DFT results

Within r2SCAN+U, GdTiO$_3$ in Pnma is found to have a highest phonon frequency of 647 cm-1, a highest longitudinal phonon frequency at gamma of 642 cm-1, a mean phonon frequency of 326 cm-1, a Debye temperature of the mean phonon frequency of 625 K, a widest phonon gap of 56 cm-1 and a zero point energy of 60.6 meV/atom.
Within HSE06, the complex formed by Be replacing Si and Sc replacing Si in 4H-carborundum (remark: Be_Si–Sc_Si can rearrange into a lower defect) is found to have a transition level above valence band (0/-1) of 0.42 eV, a transition level below conduction band (0/-1) of 2.72 eV, a transition level above valence band (-1/-2) of 1.28 eV, a transition level below conduction band (-1/-2) of 1.86 eV, a transition level above valence band (-2/-3) of 2.04 eV and a transition level below conduction band (-2/-3) of 1.10 eV.
Within r2SCAN with HSE06 band edges, the La vacancy in LaAg$_3$P$_2$S$_8$ in C2/c is found to have a transition level above valence band (-1/-2) of 1.43 eV, a transition level below conduction band (-1/-2) of 1.61 eV, a transition level above valence band (-2/-3) of 1.58 eV and a transition level below conduction band (-2/-3) of 1.46 eV.
SrMgCo$_2$F$_8$ in P2/m was studied in r2SCAN+U, where its log moment slope with log volume equals 0.01 and its hydrostatic bulk modulus equals 63.5 GPa.
MgNiIn$_4$ in Cmcm (slab: large) was studied in RPBE (remark: −1.47 eV on another face), where its adsorption energy of CO by RPBE equals -0.88 eV.
silicon(II) sulfide in Cmc2$_1$ was studied in r2SCAN+rVV10, where its elastic constant (C44) equals 9.9 GPa, its elastic constant (C55) equals 16.9 GPa and its elastic constant (C66) equals 18.5 GPa.
YAgAl$_3$ in I$\bar{4}$m2 was studied in r2SCAN, where its interband ε2 (3 eV) equals 22 and its interband ε2 (5 eV) equals 6.5.
Within r2SCAN, yttrium(III) nitride in P6$_3$/mmc is found to have an electron density of states mass of 0.67 m_e, an effective density of conduction states at 300 K of 1.4e+19 per cm³, a distance to the next conduction band of 0.78 eV, a hole mass of 0.41 m_e, a hole density of states mass of 0.58 m_e and an effective density of valence states at 300 K of 1.1e+19 per cm³.
Within r2SCAN, the 121Sb Mössbauer spectrum of Nb5Ru6Sb in Immm is found to have an isomer shift against InSb (Sb) of 3.43 mm/s, a quadrupole coupling (Sb) of 2.08 mm/s, a field gradient Vzz (Sb) of -4.75 ×10²¹ V/m² and a field gradient's asymmetry (Sb) of 0.04.
Ni$_4$Ag$_2$Si$_7$ in C2/m was studied in r2SCAN, where its shear modulus equals 74.4 GPa, its Young's modulus equals 192 GPa, its Poisson ratio equals 0.29, its density equals 5.97 g/cm³, its hydrostatic bulk modulus equals 152 GPa and its universal anisotropy index equals 0.55.
D1a WNi$_4$ was studied in MACE-MPA-0 (machine-learned potential), where its lowest optical phonon at the zone centre (negative if imaginary) equals 132.1 cm⁻¹.
Tl2Ni2TeO6 in C2/m was studied in r2SCAN+U, where its electron mass (at 14° from the normal to the bc plane) equals 0.52 m_e, its electron mass (along b) equals 0.59 m_e and its electron mass (at 14° from c) equals 0.93 m_e.
Within r2SCAN, Y2Pd4InSn in P-3m1 is found to have a formation energy of -0.9 eV/atom.
Within r2SCAN, Y$_4$Co$_2$InGe$_4$ in C2/m is found to have a resistivity times mean free path along worst axis of 113 ×10⁻¹⁶ Ω m².
BaVAsO$_6$ in P$\bar{3}$1c was studied in PBEsol, where its energy relative to the P312 order equals -0.133 meV/atom and its hole mass (harmonic mean over directions) equals 1.405 m_e.
MgMnF4 in P21/c was studied in r2SCAN+U, where its vibrational free energy (50 K) equals 52 meV/atom, its vibrational free energy (100 K) equals 51 meV/atom, its vibrational free energy (200 K) equals 40 meV/atom, its vibrational free energy (298 K) equals 21 meV/atom, its vibrational free energy (600 K) equals -77 meV/atom and its vibrational free energy (1000 K) equals -263 meV/atom.
MgInGe in P-62m was studied in r2SCAN, where its states at the Fermi level per eV per atom of its element (In 5s) equals 0.19, its states at the Fermi level per eV per atom of its element (In 5p) equals 0.29, its states at the Fermi level per eV per atom of its element (Ge 4s) equals 0.072 and its states at the Fermi level per eV per atom of its element (Ge 4p) equals 0.25.
Within r2SCAN, the neutral Se vacancy in stannite copper cadmium germanium selenide in I$\bar{4}$2m (selenium-rich environment) is found to have a formation energy of 2.1 eV.
Within r2SCAN-L, ordered Cd$_{0.2}$Zn$_{0.8}$S$_{0.4}$Se$_{0.6}$ in I$\bar{4}$m2 is found to have a mean electron effective mass of 0.14 m_e.
Within r2SCAN, Sr5P9 in Fdd2 is found to have a density of 3.46 g/cm³.
LaCu$_2$Ga in P6$_3$/mmc was studied in r2SCAN, where its field gradient Vzz (La) equals -9.20 ×10²¹ V/m², its field gradient's asymmetry (La) equals 0.00, its quadrupole coupling size (La) equals 45.8 MHz, its highest NQR line (La) equals 9.82 MHz, its field gradient Vzz (Cu) equals 6.08 ×10²¹ V/m² and its field gradient's asymmetry (Cu) equals 0.00.
Within r2SCAN, Ba2MgNiIn6 in R-3m is found to have a resistivity times mean free path along worst axis of 35.8 ×10⁻¹⁶ Ω m².
Within r2SCAN, Os on amorphous ZrO2 (remark: a learned potential made the glass) is found to have a work function of the parted electrode of 4.885 eV and a unrelaxed work of separation of 2.543 J/m².
Interstitial H in Ba4TiN4 in P-1 (in equilibrium with the phases into which the crystal would decompose) was studied in r2SCAN with HSE06 band edges, where its formation energy with Fermi level in mid gap equals 0.28 eV.
Mg2ZnSn in Fm-3m was studied in HSE06, where its computed band gap equals 0.0 eV.
Within r2SCAN, double perovskite La$_2$ZnRhO$_6$ (remark: the magnetic order is undecided) is found to have a net magnetic moment of 0.1 μB/atom.
Within r2SCAN, Sc$_4$InSe$_6$ in Cmcm is found to have a shear modulus of 31 GPa and a Young's modulus of 77 GPa.
Within r2SCAN, orthorhombic barium metatitanate is found to have a volume of 13 Å³/atom. Experimentally, it has a volume of 12.87 Å³/atom (diffraction).
Within HSE06, wurtzite indium monoarsenide in P6$_3$mc ((0001)-plane biaxial strain: -4.5%, cell clamped out of plane) is found to have a computed band gap of 0.7 eV. Experimentally, InAs (wurtzite, P63mc) has a band gap of 0.44 eV (nanostructure, 300 K, polarized photocurrent spectroscopy).
Yb$_2$CuGe$_6$ in C2/m was studied in r2SCAN, where its formation energy equals -0.4 eV/atom.
Within HSE06, CaCu$_4$As$_2$ in R$\bar{3}$m is found to have a lowest optical phonon at the zone centre (negative if imaginary) of 67.70 cm⁻¹.
Within r2SCAN, ordered Ba$_{0.5}$Ca$_{0.5}$PdAl$_2$ in Amm2 is found to have a states at the Fermi level per eV per atom of its element (Ba 5d) of 0.45, a states at the Fermi level per eV per atom of its element (Ca 3d) of 0.30, a states at the Fermi level per eV per atom of its element (Pd 4d) of 0.13 and a states at the Fermi level per eV per atom of its element (Al 3p) of 0.38.